Computed values

ScGaN2 (P3m1) by DFT (LDA) → volume 12.5 Å³ per atom
Ac2 Ni2 Sn1 (Immm) by DFT (r2SCAN) → shear modulus 24 GPa, Young's modulus 65 GPa
As1 Hg1 O3 (P-31m) by G0W0 with spin-orbit coupling → calculated band gap 3.37 eV
Cu2GaAlSe4 (P2221) by r²SCAN+rVV10 → volume 21.4 Å³ per atom
Cs11 Lu5 O49 W12 (R3m) by r²SCAN, on the structure from r²SCAN, of the electrons alone, at long wavelengths → refractive index in r2SCAN 1.707, birefringence in r2SCAN 0.051
Ba(OH)2·H2O (Cmc2_1) by r²SCAN+rVV10 → density 3.88 g/cm³, energy above competing phases 25 meV/atom, cohesive energy 4.15 eV/atom [experimental value: Ba(OH)2(H2O) (phase not stated): density = 3.743 g/cm³ (powder, relative density)]
germanous chloride (GeCl2) (Pnma) by DFT (r2SCAN) → calculated least direct gap 3.30 eV
Cu1 Li1 S3 Zr1 (Cm) by r²SCAN+rVV10 → formation energy -1.37 eV per atom
Al1 Ca2 H2 Si1 (R3m) by r²SCAN+rVV10 → net magnetic moment 0.00 μB per atom
Rb1 Se3 Y1 Zn1 (Cmcm) by hybrid DFT (HSE06) → calculated least direct gap 3.08 eV
CuCd2I5 (Cmcm) by r²SCAN+rVV10, averaged at 300 K → mean hole mass 1.67 mₑ
alpha-ThSi2-type lanthanum disilicide (I4_1/amd), no spin by DFT (r2SCAN) → density 4.94 g/cm³, cohesive energy 5.13 eV/atom, states at Fermi level 0.445 per eV per atom [experimental value: LaSi2 (tetragonal, ThSi2 type, I41/amd): density = 5 g/cm³]
Ag2 Cd1 Lu2 Se5 (C2/m) by r²SCAN+rVV10 → density 7.77 g/cm³, energy above competing phases 51 meV/atom, cohesive energy 4.22 eV/atom
α-stannous sulfide by r²SCAN+rVV10 → net magnetic moment 0.00 μB per atom
B6 Hf2 Lu1 (R-3m) by DFT (PBEsol) → volume 10.1 Å³ per atom
CaLuNi2Ge4 (Amm2) by DFT (r2SCAN) → formation energy -0.60 eV per atom
H4 Pt1 Sr2 (I4/mmm) by DFT (PBEsol) → density 5.72 g/cm³, states at Fermi level 0.32 per eV per atom
100 nm of Ge with 4×10²⁰ cm⁻³ Ga on 1×10¹⁶ cm⁻³ Sb, after 6 s at 780 °C by VASP (PBE) → active dopant at the surface 35.9 10¹⁹ cm⁻³
Sn1 Te2 Zn1, freestanding sheet, two layers, turned 180°, Te over Te by PET-OMat-S+D3(BJ) (machine-learned potential) → binding energy of the two layers 0.229 J/m²
C1 Hf1 N2 W2 (I4/mmm) by MACE-MPA-0 (machine-learned potential) (remark: without LO-TO splitting) → highest zone-center phonon frequency 525 cm⁻¹
Al2 B2 Ba1 O7 (R32) by hybrid DFT (HSE06) → calculated least direct gap 6.42 eV, density 3.02 g/cm³, energy above competing phases -2 meV/atom [experimental value: optical gap = 6.19 eV]
LiBa2AgAs2 (P-6m2) by r²SCAN+rVV10 → calculated band gap 0.78 eV
Cs1 Hg4 P3 (Amm2) by hybrid DFT (HSE06) → calculated least direct gap 1.20 eV
Br6 Ce1 Cs2 (P-3m1) by r²SCAN+rVV10 → net magnetic moment 0.00 μB per atom